First-principles data

Q: What does r2SCAN give for α-Mg2P2O7?
A: The clamped-ion dielectric permittivity ε(∞) is 2.59, the ionic dielectric constant ε_ion is 3.94, the refractive index n is 1.61, the refractive index anisotropy (Δn) is 0.018, the reflectance in the transparent region below the gap is 0.055 and the electronic polarisability is 9.91 Å³ per formula unit.
Experimentally, it has a refractive index of 1.602.

Task: estimate the r2SCAN+rVV10 result for monoclinic Ba2PbPaS6 in P21/c.
Answer: per-atom electron population of the occupied Ba(5p) states 6.0, E_F-referenced center of mass of the occupied Ba 5p partial DOS -12.23 eV, per-atom electron population of the occupied Pb(6s) states 1.7, E_F-referenced center of mass of the occupied Pb 6s partial DOS -7.41 eV, per-atom electron population of the occupied Pb(6p) states 1.7 and per-atom electron population of the occupied Pa(6d) states 2.9

Q: What does r2SCAN give for monoclinic SrCa5O6 in C2/m?
A: The specific heat at constant volume at 298 K is 0.663 J g⁻¹ K⁻¹.

Task: estimate the r2SCAN result for tetragonal Ca3YMg4 in P4/mmm.
Answer: density of states at the Fermi level 0.73 per eV per atom

Q: What does PBEsol+DMFT give for PdTeSe in P3m1 (1 + 1 superlattice)?
A: The largest paramagnetic-state d-shell local moment at long times is 0.038 μB, the largest instantaneous d-shell magnetic moment is 0.867 μB and the quasiparticle mass enhancement factor m*/m_b is 1.023.

Q: What does r2SCAN+rVV10 give for Cs3KAu2H6 in P-3m1?
A: The calculated direct band gap is 2.48 eV and the calculated E_g (with SOC) is 2.16 eV.

Task: estimate the r2SCAN result for orthorhombic La4NiSn3 in Pmm2.
Answer: ⟨V_Bader⟩(La) 26.7 Å^3, ⟨V_Bader⟩(Ni) 26.2 Å^3 and ⟨V_Bader⟩(Sn) 36.5 Å^3

Task: estimate the r2SCAN+U result for monoclinic BaZnVF7 in P21/c.
Answer: C11 89.2 GPa, C12 53.2 GPa, C13 46.9 GPa, C22 106 GPa, C23 45.0 GPa and C33 117 GPa

Q: What does r2SCAN give for Cu2Zn3(SO4)2(OH)6·4H2O in P-1?
A: The modulus of rigidity (G) is 18.0 GPa, the elastic modulus is 47.3 GPa, the negative ratio of transverse to axial strain is 0.32, the crystal density is 3.20 g/cm3, the K is 41.3 GPa and the Ranganathan–Ostoja-Starzewski anisotropy index is 1.8.

Task: estimate the r2SCAN+rVV10 result for orthorhombic Rb3CuAu3 in Cmcm.
Answer: net spin moment 0.00 μB/atom

Q: What does mBEEF give for orthorhombic Na2BeS2 in Ibam?
A: The hole effective mass (harmonic mean over directions) is 2.278 m0.

Q: What does r2SCAN+rVV10 give for monoclinic Sr3Pt2Bi4 in C2/m?
A: The unscreened free-electron (Drude) plasma energy is 2.74 eV, the minimum unscreened ħω_p over polarizations is 1.54 eV, the lowest plasmon energy is 11.11 eV, the opaque-surface solar absorptance α_sol is 49 %, the daylight transmission at 10 nm thickness is 35 % and the hyperbolic bandwidth is 0.00 eV.

Task: estimate the r2SCAN with HSE06 band edges result for antisite Al on the B sublattice in hexagonal Al3BC3 in P63cm (4b position, (x, y, z) = (1/3, 2/3, 0.26), growth chemical potentials giving the defect its lowest E_form) (remark: further charges may be stable).
Answer: E_f(q = 0, E_F = E_VBM) 1.91 eV, E_f(q = -1, E_F = E_VBM) 4.07 eV, E_f(q = -2, E_F = E_VBM) 6.14 eV, E_f(q = -3, E_F = E_VBM) 9.09 eV and E_f(q = -4, E_F = E_VBM) 12.05 eV

Task: estimate the r2SCAN result for triclinic Bi3O2(PO4)2 in P-1.
Answer: bulk modulus 70 GPa

Q: What does HSE06+SOC give for tetragonal AgZn2GaTe4 in I-42m?
A: The 900 K intrinsic carrier concentration is 1.5e+15 cm⁻³.

Q: What does r2SCAN give for GeO2 in Pa-3?
A: The atomic volume is 8.6 A^3/atom.
Experimentally, GeO2 (P42/mnm) has a volume of 9.23 Å³/atom (diffraction).